When orthorhombic SrPbHf2S5O (space group Imm2) is calculated with HSE, the calculated band gap is 1.54 eV. When tetragonal sodium hexafluorostannate(IV) (space group P42/mnm) is calculated with HSE, the calculated band gap is 7.67 eV. We ran GGA-PBEsol on tetragonal HfPdFeGa (space group I-4m2) (sheared by +2.4% between the [001] and [110] axes) and found that its calculated band gap is 0.00 eV. We ran HSE on fcc krypton and found that its calculated band gap is 8.69 eV. Experimentally, Kr (Fm-3m) has a band gap of 11.6 eV (solid, single crystal). We ran r²SCAN on a film with its surfaces parallel to the (11-20) planes of Ag5Al (film thickness ~9 Å, {110}-oriented with respect to the parent cubic axes, Pd in place of the outermost Ag) and found that its calculated band gap is 0.00 eV. When orthorhombic PrLuSe3 (space group Cmcm) (geometry optimized at the r²SCAN+rVV10 level) is calculated with an optimally tuned hybrid (remark: 4f levels left out), the calculated band gap is 1.43 eV. Experiment gives it an optical gap of 1.56 eV (at an unstated temperature, by diffuse reflectance). When KNiUSe3 (space group Cmcm) is calculated with r2SCAN+rVV10, the calculated band gap is 0.00 eV. We ran HSE on tetragonal Ni4Zn(110) (space group I4/m) (11.7 Å thick layer) and found that its calculated band gap is 0.00 eV. We ran HSE on orthorhombic TaNb2Pd6Al3 (space group Cmmm) and found that its calculated band gap is 0.00 eV. When tetragonal Rb3VOF5 (space group I4mm) is calculated with HSE, the calculated band gap is 4.18 eV. When TiRh4 (space group I4/mmm) (on the lattice of CrRh4) is calculated with LAK, the calculated band gap is 0.00 eV. We ran HSE12 on trigonal Pd2AuAgSn4 (space group P-3m1) (ε_[0001] = +0.5%, uniaxial) and found that its calculated band gap is 0.00 eV.